{"compound": "natisite-type Li2TiGeO5", "method": "r²SCAN0", "lattice constant a [Å]": 6.568, "lattice constant c [Å]": 4.387, "experimental value": "a = 6.611, c = 4.437 Å (X-ray powder diffraction)"}
{"compound": "C6HBr2N3O6", "space_group": "#5", "system": "at 1.5 GPa", "method": "r²SCAN+D3(BJ)", "lattice constant a [Å]": 9.896, "lattice constant b [Å]": 7.880, "lattice constant c [Å]": 6.050, "density [g/cm³]": 2.672, "mean distance to the nearest neighbour [Å]": 1.322, "shortest distance from C to its first shell of neighbours [Å]": 1.079, "experimental value": "C6HBr2N3O6 (C2): a = 10.404, b = 8.095, c = 6.319 Å (296.2 K, X-ray diffraction, on the paper's own axes)"}
{"compound": "BaMnSnSb", "space_group": "#63", "method": "r2SCAN meta-GGA", "lattice constant a [Å]": 5.016, "lattice constant b [Å]": 18.68, "lattice constant c [Å]": 5.156, "density [g/cm³]": 5.951, "mean distance to the nearest neighbour [Å]": 2.987, "mean distance from Ba to its 17 nearest neighbours [Å]": 3.900}
{"compound": "ZrTaSe2Te2", "space_group": "#164", "system": "at 0.5 GPa", "method": "r²SCAN+D3(BJ)", "lattice constant a [Å]": 3.725, "lattice constant c [Å]": 12.86, "density [g/cm³]": 7.366, "mean distance to the nearest neighbour [Å]": 2.736, "shortest distance from Ta to its first shell of neighbours [Å]": 2.792, "longest distance from Ta to its first shell of neighbours [Å]": 2.792}